Simulation summary

formula & space group & system & theory & remark & computed band gap [eV] & observed \\
\hline
high-temperature BaGeO$_{3}$ & - & - & HSE06 & - & 5.49 & - \\
TiGaB & P-6m2 & - & MS0 & - & 0.00 & - \\
Zr$_{5}$Sb$_{4}$ & P6$_{3}$/mcm & ε$_{biax}$ = -2% in the (11$\bar{2}$0) plane & PBEsol & - & 0.00 & - \\
Cd$_{3}$HgS$_{2}$Te$_{2}$ & P3m1 & +1% strain applied along the [0001] axis & HSEsol & - & 0.41 & - \\
BiS$_{2}$ & C2/m & - & DD-r2SCANH with spin-orbit coupling & - & 1.25 & optical gap 1.1 eV (at an unstated temperature, by UV-Vis-NIR spectroscopy) \\
Sc2Zr3Zn2 & R3m & - & r²SCAN & - & 0.00 & - \\
RbHgAsCl$_{6}$ & P312 & - & HSE06 & - & 3.78 & - \\
Ba$_{3}$SrHf$_{2}$Se$_{8}$ & Pm & - & SOGGA11-X & - & 4.68 & - \\
ThSe$_{2}$ & Pnma & - & r2SCAN+rVV10 & - & 0.92 & - \\
Fe$_{2}$Si & Cmcm & - & HSE06 & - & 0.00 & - \\
Cs$_{3}$LaPu$_{2}$Te$_{6}$ & C2/m & - & HSE06 & - & 2.12 & - \\
Ba$_{2}$ZrTiN$_{4}$ & P4mm & ε$_{biax}$ = -1.2% in the (001) plane & DD-RSH-CAM & - & 2.41 & - \\
RhO(PO$_{4}$) & C2/c & - & HSE06 & - & 0.00 & - \\
Cd$_{3}$HgSTe$_{3}$ & P3m1 & - & HSE06 & - & 0.37 & - \\
NdY$_{3}$S$_{6}$ & P2$_{1}$/m & - & HSE06 & 4f levels left out & 1.86 & - \\
NaRuO$_{2}$F$_{2}$ & P2$_{1}$/c & - & HSE06 & - & 1.79 & - \\
Sr$_{2}$Rh$_{3}$PtSn$_{4}$ & P$\bar{4}$m2 & - & r²SCAN & - & 0.00 & - \\
NiAgSe$_{3}$ & C2/m & (010) surface plane, thickness t = 17.3 Å & LDA & - & 0.00 & - \\
InAl$_{4}$P$_{4}$As & Imm2 & (100) surface plane, thickness t = 7.9 Å & HSEsol+SOC & - & 1.81 & - \\
AgAuBr$_{3}$ & P$\bar{1}$ & - & r2SCAN+rVV10 & - & 0.00 & - \\
Cu$_{3}$S$_{2}$Cl$_{2}$ & P2/m & - & r²SCAN & - & 0.00 & - \\
Sc$_{2}$Se$_{2}$O$_{6}$ClF & Pm & - & LDA & - & 4.00 & - \\
Rb$_{3}$LiCu$_{2}$Br$_{8}$ & P$\bar{3}$m1 & - & r2SCAN+rVV10 & - & 0.00 & - \\
TiTa$_{2}$NbC$_{4}$ & P4/mmm & - & HSE06 & - & 0.00 & - \\
Ca$_{3}$Mg$_{2}$Au$_{2}$P$_{4}$ & P$\bar{3}$m1 & - & LDA & - & 0.00 & - \\
Sr$_{2}$CuCl$_{6}$ & P2$_{1}$/c & - & HSE06 & - & 2.81 & - \\
Rb$_{2}$Hg$_{3}$Se$_{4}$ & Ibam & - & HSE06 & - & 2.10 & - \\
Th2C2As & C2/c & - & r²SCAN & - & 0.00 & - \\
SnIn4S7 & P-3m1 & on the lattice of SnIn4Se7 & r²SCAN & - & 0.25 & - \\
HfTiSe$_{4}$ & C2/c & - & HSEsol & doubtful: the cells may differ in a second way, such as a distortion that only some of them made, so their differences needn't come from the stated change & 0.50 & - \\
cubic Laves phase SrIr$_{2}$ & - & - & HSE06 & - & 0.00 & band gap 0 eV (a metal, no gap) \\
In$_{5}$GaSe$_{6}$ & Cm & ε$_{biax}$ = +2% in the (001) plane & HSE06+D3 & - & 0.85 & - \\